DFT results

Formula	Symmetry	Case	Functional	K0 [GPa]	observed
B2 MgAg	-	-	PBEsol	74	bulk modulus = 66.2 GPa (single crystal, 250 K, adiabatic)
TlBiS₂	R-3m, no. 166	under an applied pressure of 4 GPa	PBEsol	66	TlBiS2 (R-3m): bulk modulus = 37.65 GPa (powder, equation of state under pressure)
Rh₂UO₆	P-31m, no. 162	-	r2SCAN+U	225	-
AlTaO₄	I4₁md, no. 109	-	r2SCAN+rVV10	243	-
Mo2MnRu4Sn	P4/mmm	-	r2SCAN	226	-
half-Heusler HfPtGe	F-43m	-	MACE-MPA-0 (machine-learned potential)	164	-
Na₂H(OH)	Cm, no. 8	-	r2SCAN	30	-
Cs₂NiCdH₆	Fm-3m, no. 225	-	r2SCAN+rVV10	18	-
AcCuP	P63/mmc	-	r2SCAN	92	-
GaBP₂	P-4m2, no. 115	-	PBEsol	118	-
VNbCN	P3m1, no. 156	-	SevenNet-l3i5 (machine-learned potential)	323	-
beta-Pd3Mg	Pm-3m	-	PBEsol	152	-